Simulation summary

- AgLaSb2 [No. 129]: r2SCAN+rVV10 maximum phonon frequency 159 1/cm, phonon band center 102 1/cm, ΘD from the first moment of the phonon DOS 196 K, largest phonon band gap 0 1/cm, zero-point vibrational energy (ZPVE) 19.0 meV atom⁻¹, cv at 298 K 0.199 J g⁻¹ K⁻¹; vs experimental value: Debye temperature 260 K (layered tetragonal Sb-square-net structure, single crystal, calorimetric, relaxation calorimetry)
- antifluorite K2Se: r2SCAN+rVV10 maximum phonon frequency 173 1/cm, highest zone-center longitudinal optical phonon frequency 173 1/cm, phonon band center 106 1/cm, ΘD from the first moment of the phonon DOS 204 K, largest phonon band gap 0 1/cm, zero-point vibrational energy (ZPVE) 19.7 meV atom⁻¹
- LiFrPo [No. 129]: r2SCAN+rVV10 maximum phonon frequency 302 1/cm, highest zone-center longitudinal optical phonon frequency 302 1/cm, phonon band center 115 1/cm, ΘD from the first moment of the phonon DOS 220 K, largest phonon band gap 147 1/cm, zero-point vibrational energy (ZPVE) 21.4 meV atom⁻¹
- elpasolite BiNaCs2F6: r2SCAN maximum phonon frequency 452 1/cm, phonon band center 157 1/cm, ΘD from the first moment of the phonon DOS 302 K, largest phonon band gap 46 1/cm, zero-point vibrational energy (ZPVE) 29.3 meV atom⁻¹, cv at 298 K 0.382 J g⁻¹ K⁻¹
- BiCa4AsO [No. 107]: r2SCAN maximum phonon frequency 437 1/cm, highest zone-center longitudinal optical phonon frequency 405 1/cm, phonon band center 178 1/cm, ΘD from the first moment of the phonon DOS 342 K, largest phonon band gap 10 1/cm, zero-point vibrational energy (ZPVE) 33.1 meV atom⁻¹
- low-temperature tetragonal (LTT) NiNd2O4: r2SCAN+U maximum phonon frequency 706 1/cm, phonon band center 291 1/cm, ΘD from the first moment of the phonon DOS 559 K, largest phonon band gap 18 1/cm, zero-point vibrational energy (ZPVE) 54.2 meV atom⁻¹, cv at 298 K 0.352 J g⁻¹ K⁻¹
- RhLaO3 [No. 62]: r2SCAN maximum phonon frequency 609 1/cm, highest zone-center longitudinal optical phonon frequency 609 1/cm, phonon band center 317 1/cm, ΘD from the first moment of the phonon DOS 608 K, largest phonon band gap 22 1/cm, zero-point vibrational energy (ZPVE) 59.0 meV atom⁻¹
- pentlandite-type RuCo8S8: r2SCAN maximum phonon frequency 486 1/cm, phonon band center 279 1/cm, ΘD from the first moment of the phonon DOS 535 K, largest phonon band gap 36 1/cm, zero-point vibrational energy (ZPVE) 51.9 meV atom⁻¹, cv at 298 K 0.435 J g⁻¹ K⁻¹